compound, space group, case, expt., functional, remark, formation energy [eV per atom]
ScPt2Ga, No. 139, -, -, r2SCAN, -, -1.04
Cu2MoO4, I41/amd, -, -, r2SCANh, -, -1.35
Li6PO5I, No. 216, -, -, SevenNet-0 (machine-learned potential), -, -2.11
In5AlN6, No. 146, -, -, SevenNet-0 (machine-learned potential), -, -0.17
CsAu3In4, P4/mmm, -, -, r2SCAN, -, -0.29
Zn2GeSe4, No. 82, -, -, r2SCAN, -, -0.61
D022 VPt3, I4/mmm, -, formation enthalpy -110 kJ/mol (direct synthesis calorimetry at 1473 K), optB88-vdW, -, -0.46
Cs4BeAs2, No. 166, -, -, HSE06, -, -0.46
Th2NpN5, No. 15, -, -, r2SCAN, -, -1.56
Hf5ZrGa2N2, No. 38, -, -, PBEsol, -, -1.12
Y2TiCoSi2, No. 115, -, -, PBEsol, -, -0.71
Cu3AsS3, No. 15, -, "Cu3AsS3 (phase not stated): formation enthalpy -163.9 kJ/mol (298 K, EMF)", r2SCAN, -, -0.23
Al3O3N, No. 176, -, -, HSE06, -, -2.57
SrPd3Cu2, No. 191, -, -, r2SCAN, -, -0.40
AgCdGaTe3, No. 8, "Cm configuration, 57% heteroatomic pairs", -, PBEsol, doubtful: it relaxed to a cell whose proportions differ from the given one's by over 8%, -0.26
C52H46S4, P-1, -, -, r2SCAN+D3(BJ), -, -0.02